PrNi5Sn (P63/mmc, 28 atoms per cell, 1.5 K, neutron powder diffraction) | lab-measured | volume of the unit cell 412 Å³